First-principles data

[HSE06] CoAlSi (F-43m, #216) (remark: doubtful: it includes the strain energy of another functional's geometry): formation enthalpy = -0.22 eV atom⁻¹
[PBEsol] Sr7Mg16RhP16 (Cm, #8): formation enthalpy = -0.85 eV atom⁻¹
[PET-OMat-S (machine-learned potential)] ZnAl2SnN4 (P1): formation enthalpy = -0.67 eV atom⁻¹
[r2SCAN] YSc4Ru5 (P4/mmm, #123): formation enthalpy = -0.50 eV atom⁻¹
[r2SCAN] Li5NpN4 (Immm, #71): formation enthalpy = -0.83 eV atom⁻¹
[r2SCAN] Pd5Zn2P (Pbam, #55): formation enthalpy = -0.53 eV atom⁻¹
[r2SCAN] TaMnB2 (Pnma, #62): formation enthalpy = -0.57 eV atom⁻¹
[optB88-vdW] Sc5BiSiSe3S2 (Cm, #8) (remark: doubtful: it includes the strain energy of another functional's geometry): formation enthalpy = -1.46 eV atom⁻¹
[PBEsol] MgLi2SiS4 (P1, #1): formation enthalpy = -1.08 eV atom⁻¹
[HSE06+D3] TlGaO2(OH)2 (Pmn21): formation enthalpy = -1.20 eV atom⁻¹
[r2SCAN] yttrium tantalate (YTaO4) (P2_1/c, #14): formation enthalpy = -3.54 eV atom⁻¹; vs measured: YTaO4 (M' monoclinic, P2/c): formation enthalpy -2067 kJ/mol (powder, 298 K, oxide melt solution calorimetry with literature oxide enthalpies)
[SevenNet-0 (machine-learned potential)] chalcopyrite silver indium selenide: formation enthalpy = -0.43 eV atom⁻¹; vs measured: formation enthalpy -241.8 kJ/mol
[r2SCAN] ordered ZnS0.2Te0.8 (Imm2, #44): formation enthalpy = -0.62 eV atom⁻¹
[r2SCAN] InHCl (I4/mmm, #139): formation enthalpy = -0.63 eV atom⁻¹
[r2SCAN] Sr2Pd2Ga (Fdd2, #43): formation enthalpy = -0.71 eV atom⁻¹
[r2SCAN+rVV10] Ba4TeAt4 (C2/m, #12): formation enthalpy = -1.67 eV atom⁻¹